{"formula": "Cs2CuHgF6", "sg": "I4/mmm, tetragonal", "xc": "r2SCAN+U", "shortest Cu–F distance [Å]": 1.91, "shortest Hg–F distance [Å]": 2.08, "shortest Cs–F distance [Å]": 3.12}
{"formula": "manganese tetrafluoride", "sg": "C2/c, monoclinic", "xc": "r2SCAN+U+rVV10", "ΔE to next VB (same spin) [eV]": 0.00}
{"formula": "Ba4NpPu3O12", "sg": "R-3", "xc": "r2SCAN+U", "E above hull [meV/atom]": 17, "density ρ [g cm⁻³]": 8.31}
{"formula": "a-Si16.3La9.2Ta6.8Al1.7O66", "xc": "HSE06", "remark": "a learned potential made the glass", "computed energy gap including band tails [eV]": 5.553}
{"formula": "Zn2In2S5", "sg": "R3m, rhombohedral", "observed": "volume = 22.00 Å³/atom (diffraction)", "xc": "SevenNet-l3i5+D3(BJ) (machine-learned potential)", "volume [Å³/atom]": 22.0}
{"formula": "NiPtZnAl", "sg": "P4mm", "xc": "r²SCAN", "real part ε1 of the complex permittivity for 633 nm light": -4.8, "ε2 at 633 nm": 11}
{"formula": "Y2Al3", "sg": "Fdd2, orthorhombic", "xc": "r²SCAN", "yttrium site moment [μ_B]": 0.03}
{"formula": "PtGe4", "sg": "Ccce, orthorhombic", "xc": "r2SCAN, from the Fermi surface", "average unscreened plasma frequency [eV]": 2.72}